DFT results

Experiment gives unstrained La2O2S (hexagonal, P-3m1) a thermal conductivity of 0.05 W/(cm K) (single crystal). With PBEsol, we obtain for hexagonal La2O2S (+3% equibiaxial strain in (0001)) a min. optical phonon freq. at Γ (imag. as negative) of 102.4 cm-1, a lattice thermal conductivity at room temperature, averaged over x, y and z of 7.033 W/(m·K), a 300 K lattice thermal conductivity (LTC) transverse to the c axis of 7.165 W/(m·K), a c-axis lattice thermal conductivity at room temperature of 6.769 W/(m·K) and an average lattice thermal conductivity of the isotopically pure crystal at room temperature of 7.041 W/(m·K). Calculations on 10^19.5 cm⁻³ Al-doped 4H-SiC from growth at 1850 °C and anion share 1 with VASP (PBEsol) yield a log₁₀ of the free-hole density nh in cm⁻³ of 18.75, an acceptor binding energy of 0.160 eV and a chemical potential excess over saturation of -0.732 eV. Calculations on LiBa2CuN2 in P4_2/mnm with r2SCAN yield a D_calc of 5.16 g/cm3, an energy relative to the most stable decomposition products of 29 meV per atom, an energy of cohesion of 3.67 eV atom⁻¹ and a DOS at the Fermi level of 0.11 per eV per atom. Calculations on Cu2CdGeO4 in C222 with HSE06 yield a theoretical electronic band gap of 1.71 eV. In the lab, unstrained Pd (Fm-3m) shows a band gap of 0 eV (a metal, no gap). Calculations on Pd (ε_[001] = -1.2%, uniaxial) with r2SCAN yield a theoretical electronic band gap of 0.00 eV. As measured, CaAu2Si2 (I4/mmm) has a volume of 18.70 Å³/atom (diffraction). With PBEsol, at 300 K with vibrations, we obtain for CaAu2Si2 in I4/mmm a V(300 K) from PBEsol including phonons of 18.82 A^3/atom. With r2SCAN, we obtain for Th3NiGa2Al3 in P-62m an enthalpy of formation of -0.59 eV atom⁻¹. With r2SCAN, we obtain for CaOs2 in P6_3/mmc a D_calc of 13.18 g/cm3, an energy of cohesion of 6.04 eV atom⁻¹ and a DOS at the Fermi level of 0.81 per eV per atom.